Simulation summary

| Formula | Symmetry | System | Method | Remark | Result | experiment |
|---|---|---|---|---|---|---|
| Fe1 Mn2 Mo1 Zr2 | Cmcm, no. 63 | double counting: fixed, bands: r2scan, kelvin: 600 | r2SCAN+DMFT at 600 K with a fixed double counting | - | magnetic ions' share of the states at the poorer edge of the gap by DMFT, taken as 0 if there is no gap or a wide band sets it 0.00 % | - |
| Sr3WN4 | Pmn21 | interstitial W | hybrid DFT (HSE06) | further charges may be stable | transition level above valence band (+4/+2) 0.79 eV; transition level below conduction band (+4/+2) 2.34 eV; transition level above valence band (+2/+1) 1.88 eV; transition level below conduction band (+2/+1) 1.25 eV; transition level above valence band (+1/0) 2.42 eV; transition level below conduction band (+1/0) 0.71 eV | - |
| FeGa2Se3S | P1 | - | r2SCAN shifted to the HSE06 gap | - | refractive index at long wavelengths 2.37; electronic permittivity 5.60; refractive index at 589 nm 2.48; birefringence at long wavelengths 0.036; birefringence at 589 nm 0.041; Abbe number 14 | - |
| Tl2ScInI6 | R3 | - | r2SCAN+rVV10 | - | mean Bader basin volume (Tl) 35.7 Å³; mean Bader basin volume (Sc) 11.5 Å³; mean Bader basin volume (In) 30.3 Å³; mean Bader basin volume (I) 50.4 Å³ | - |
| Gd1 O4 V1 | P4/nbm, no. 125 | - | DFT (r2SCAN) | - | electrons per atom (filled shells, O 2p) 4.8; band centre from the valence band top (filled shells, O 2p) -2.47 eV | - |
| Cs4 H4 S1 Se2 Te1 | Cm, no. 8 | - | DFT (r2SCAN) | - | computed smallest direct gap 3.147 eV | - |
| double perovskite Sr$_2$AlTaO$_6$ | Fm$\bar{3}$m, no. 225 | - | HSE06+BSE | - | binding energy of the lowest direct exciton 0.732 eV; refractive index at 589 nm with excitons 2.119 | - |
| Au1 Ni1 Pd1 Sn1 | P3m1, no. 156 | same cell size and shape as InAuNiSn | WC | - | density of states within about 0.2 eV of the Fermi level 0.521 states/eV per atom; mean Fermi velocity 4.485 10⁵ m/s | - |
| In4 Sn1 Sr1 | P6/mmm, no. 191 | - | DFT (r2SCAN) | - | computed band gap 0.00 eV | - |
| C2 Ga1 Zr4 | P6$_3$/mmc, no. 194 | - | r2SCAN+rVV10 | - | density 6.39 g/cm³; energy above competing phases 83 meV/atom; cohesive energy 6.85 eV/atom; states at Fermi level 0.32 per eV per atom | - |
| F6 Ga1 Tl1 | R$\bar{3}$, no. 148 | - | SevenNet-l3i5 (machine-learned potential) | - | bulk modulus 27 GPa | - |
| ZnWN2 | P63/mmc | at 600 K | DFT (r2SCAN) | - | lattice thermal conductivity within one 100 nm grain (a) 8.0 W/(m K); lattice thermal conductivity within one 100 nm grain (b) 8.0 W/(m K); lattice thermal conductivity within one 100 nm grain (c) 2.9 W/(m K) | - |
| Cs2 In1 Sb1 | P2$_1$/m, no. 11 | uniaxial strain ε = +1% along [010] | revTPSS | - | computed band gap 0.39 eV | - |
| Pd1 Pt1 Sn2 Zr2 | Pm, no. 6 | - | DFT (r2SCAN) | - | mean Bader basin volume (Zr) 15.1 Å³; mean Bader basin volume (Pd) 23.4 Å³; mean Bader basin volume (Pt) 26.8 Å³; mean Bader basin volume (Sn) 24.3 Å³ | - |
| Zr4MnBi2 | I4/mcm | u: 5.3, double counting: fixed, bands: pbesol, kelvin: 600 | PBEsol+DMFT at 600 K with U = 5.3 eV and a fixed double counting | - | magnetic ions' share of the states at the poorer edge of the gap by DMFT, taken as 0 if there is no gap or a wide band sets it 0.00 % | - |
| Al1 Cu1 Ir1 Ni1 | P4mm, no. 99 | - | vdW-DF-cx | doubtful: it includes the strain energy of another functional's geometry | formation energy -0.20 eV per atom | - |
| Ag1 Cu3 Ge4 Sr2 | P$\bar{4}$m2, no. 115 | - | DFT (r2SCAN) | - | electrons per atom (filled shells, Cu 3d) 9.7; band centre from the Fermi level (filled shells, Cu 3d) -3.24 eV; electrons per atom (filled shells, Ag 4d) 9.7; band centre from the Fermi level (filled shells, Ag 4d) -5.30 eV; electrons per atom (filled shells, Ge 4s) 1.6; band centre from the Fermi level (filled shells, Ge 4s) -8.37 eV | - |
| Ni3Si | Pm-3m | - | DFT (r2SCAN) | - | formation energy -0.43 eV per atom | formation enthalpy = -149 kJ/mol (298 K) |
| LaCuO3 | Pm-3m | at 16 GPa | r2SCAN+SOC | - | volume 10.6 Å³ per atom | LaCuO3 (P4/mmm) at ambient pressure: volume = 11.59 Å³/atom (diffraction) |
| Ag6 Cl12 Pa1 | R$\bar{3}$, no. 148 | - | r2SCAN+rVV10 | - | electrons per atom (filled shells, Ag 4d) 9.8; band centre from the Fermi level (filled shells, Ag 4d) -2.17 eV; electrons per atom (filled shells, Pa 6d) 2.5; electrons per atom (filled shells, Pa 5f) 1.6; band centre from the Fermi level (filled shells, Pa 5f) -2.69 eV; electrons per atom (filled shells, Cl 3p) 5.4 | - |
| Co1 Fe1 Si1 | Pnma, no. 62 | - | DFT-PBEsol | - | magnetic moment 0.78 μB per atom | - |
| CsHg4P2As | P4/mmm | - | optB88-vdW | - | volume 26.9 Å³ per atom | - |
| Ga2Al3As5 | Cm | at 4 GPa | DFT (r2SCAN) | without LO-TO splitting | highest zone-center phonon 392 cm⁻¹ | - |
| hexagonal La$_2$O$_3$ | P$\bar{3}$m1, no. 164 | Ge$_{\mathrm{La}}$–Ge$_{\mathrm{La}}$ complex | hybrid DFT (HSE06) | some electrons of Ge_La–Ge_La(-4) may be the host's own; Ge_La–Ge_La(-4) may not be converged; the host may rearrange around Ge_La–Ge_La(-4) | binding energy (positive if they attract) (Fermi level at the conduction band's bottom) -1.68 eV | - |